crystal  symmetry  case  method  result  experiment
B11 TiAu  P4/nmm  +2.4% uniaxial strain along [001], other dimensions held  r2SCAN+SOC  density of states within about 0.2 eV of the Fermi energy 0.511 states/eV per atom; average Fermi velocity 4.345 10⁵ m/s; E_strain 6.275 meV atom⁻¹; longitudinal stress in uniaxial tension (+) or compression (−) 4.797 GPa  -
Pt4Ni3  No. 146  ISPIN = 1  r²SCAN  V/N 13.4 Å3/atom  -
Sr2YFe3O8  No. 123  -  r2SCAN+U  Fe–O nearest-neighbor distance 1.84 Å; Y–O nearest-neighbor distance 2.38 Å; Sr–O nearest-neighbor distance 2.63 Å  -
Sc5Mg3  No. 123  -  r²SCAN  logarithmic derivative of the magnetic moment with respect to volume 0.13; bulk modulus −V(∂P/∂V) 51.2 GPa  -
LiCa2C3H  No. 127  -  r²SCAN  in-plane (ab) electron effective mass 1.3 m0; effective electron mass in the c direction 0.86 m0  -
PdTiO2  No. 51  -  r2SCAN+U  crystal density 6.18 g/cc; energy above the convex hull of competing phases 106 meV atom⁻¹; electronic density of states at the Fermi level N(E_F) 0.34 per eV per atom  -
YIrInGa4  No. 123  -  r²SCAN  Ir–Ga nearest-neighbor distance 2.56 Å; In–Ga nearest-neighbor distance 3.05 Å; Y–Ga nearest-neighbor distance 3.05 Å  -
AlPSnS  No. 156  -  r2SCAN+D3(BJ)  V/N 24.3 Å3/atom  -
CdBeS2  No. 122  -  r²SCAN  in-plane (ab) electron effective mass 0.28 m0; effective electron mass in the c direction 0.34 m0  -
NaSr4B3N6  No. 229  -  r²SCAN  length of lattice vector a 7.536 Å; crystal density 3.802 g/cc; average nearest-neighbor distance 1.812 Å; Sr–neighbour distance averaged over the 6 closest atoms 2.719 Å  a = 7.568 Å (diffraction), density = 3.754 g/cm³ (cubic, calculated from X-ray cell)
AlC3N5  No. 59  -  r2SCAN+rVV10  net magnetization 0.00 μB/atom  -
CsLiZn2H6  C2/c  -  HSE  calculated smallest direct gap 4.92 eV; calculated E_gap with SO coupling 4.60 eV  -